Computed values

| crystal | symmetry | case | theory | remark | V/N [Å³/atom] | measured |
|---|---|---|---|---|---|---|
| ZnNbN | #62 | - | r²SCAN | - | 13.3 | - |
| Cu3Ag4 | #139 | - | r²SCAN | - | 14.8 | - |
| (Br3)(AsF6) | P-1 | - | r2SCAN+rVV10 | - | 18.8 | - |
| PuCm6O12 | #148 | - | r2SCAN+U | - | 15.2 | - |
| La2FeAlO6 | #87 | +1.5% biaxial strain in the (001) plane | GGA-PBEsol | not the ground state | 11.6 | - |
| HgB2C8N8 | #164 | - | rev-vdW-DF2 | - | 16.5 | - |
| Y8AsP3Se4 | #166 | - | r²SCAN | - | 23.7 | - |
| CaCeAlSiO6 | #146 | - | r2SCAN+U | - | 10.0 | - |
| ICl | #63 | - | PET-OMat-S+D3(BJ) (machine-learned potential) | doubtful: it relaxed to a cell whose proportions differ from the given one's by over 8% | 33.9 | ICl (P21/c): volume 35.72 Å³/atom (diffraction) |
| Fe2Ni2PdPt2 | #12 | - | r²SCAN | - | 13.2 | - |
| PdSe2 | Pa-3 | -1% uniaxial strain along [010] | MACE-MPA-0 (machine-learned potential) | - | 20.4 | unstrained PdSe2 (Pbca): volume 21.20 Å³/atom (diffraction) |
| Cu2NiBr8 | #2 | - | r2SCAN+U+rVV10 | - | 26.6 | - |
| Y2Cu3Al | R-3m | - | r²SCAN | - | 17.6 | - |
| CaZrNi2Sb2 | #160 | - | r²SCAN | - | 20.4 | - |
| RbBaPTe4 | P21/m | - | r2SCAN+rVV10 | - | 38.4 | - |
| HfZrO2S2 | #51 | - | HSE | - | 13.5 | - |
| Lu3Zr2N4 | #164 | - | GGA-PBEsol | - | 14.0 | - |
| ZrTiCSe | #160 | - | AM05 | - | 14.4 | - |
| Cs4BeGa3Ti3O12(AsO4) | P1 | - | HSE | - | 18.1 | - |
| In2GaAs2Sb | #119 | - | GGA-PBEsol | - | 28.3 | - |
| TaSnSe2 | P63/mmc | - | r²SCAN | - | 23.6 | - |
| IrAuSn4 | #123 | - | r²SCAN | - | 23.1 | - |
| Sn4S5 | I4/m | - | optB88-vdW | - | 25.0 | - |
| Mg2Pb2TeSSe2 | #2 | - | GGA-PBEsol | - | 25.0 | - |